Computed values

LDA gives GaBrCl2 (P1, No. 1) (on the lattice of InBrCl2) a theoretical band gap of 2.38 eV.
HSE gives K2LiIrF6 (Fm-3m) a theoretical band gap of 4.60 eV.
HSE predicts that LaYBiTe (Cm, No. 8) has a theoretical band gap of 0.00 eV.
GGA-PBEsol predicts that CrTi2HfC2N2 (Cm, No. 8) (Cm order with 42% unlike pairs) has a theoretical band gap of 0.00 eV.
HSE predicts that barium bismuth tantalate (BaBi2Ta2O9) (Cmc21, No. 36) has a theoretical band gap of 3.74 eV.
r2SCAN+D3(BJ)-ATM gives strontium zinc oxide (SrZnO2) (Pnma, No. 62) a theoretical band gap of 2.81 eV. In experiments on SrZnO2 (Pnma), the band gap is 3.95 eV (nanostructure, optical absorption edge).
HSE predicts that bismuth copper oxyselenide (BiCuOSe) (P4/nmm, No. 129) has a theoretical band gap of 1.19 eV. Experimentally, it has a band gap of 0.82 eV (ZrSiCuAs type).
HSE gives NaAgMgBr4 (Imma, No. 74) a theoretical band gap of 3.90 eV.
HSE predicts that NaAlCr2O8 (C2/m, No. 12) has a theoretical band gap of 3.64 eV.
SCAN predicts that TaMoPt8 (Cmmm) has a theoretical band gap of 0.00 eV.
G0W0 with spin-orbit coupling gives ScI4 (P-1, No. 2) a theoretical band gap of 2.67 eV.
HSE gives La2SiTe (R-3m) a theoretical band gap of 0.00 eV.